Computed values

monoclinic MgMo<sub>2</sub>O<sub>7</sub> (P2<sub>1</sub>/c) by r²SCAN => volume 15.8 Å³ per atom; vs observed: volume 15.68 Å³/atom (diffraction)
NiRuF6 (R-3), (0001) surface, ending in half a plane of Ni over 3 F, from the bulk band edges by r2SCAN+U => CBM depth below vacuum 7.19 eV
RbKCu2F8 (I-4) by r²SCAN => number of electrons in occupied 4p states per Rb atom 6.0, occupied Rb 4p band center relative to the valence band maximum -7.07 eV, number of electrons in occupied 3p states per K atom 6.0, occupied K 3p band center relative to the valence band maximum -9.79 eV, number of electrons in occupied 3d states per Cu atom 8.8, occupied Cu 3d band center relative to the valence band maximum -2.06 eV
hexagonal C<sub>2</sub>SiSnV<sub>4</sub> (P-6m2) by r²SCAN => interband ε<sub>2</sub> at 0.5 eV 64, interband ε<sub>2</sub> at 0.75 eV 52, interband ε<sub>2</sub> at 1 eV 39, interband ε<sub>2</sub> at 1.25 eV 33, interband ε<sub>2</sub> at 1.5 eV 24, interband ε<sub>2</sub> at 2 eV 19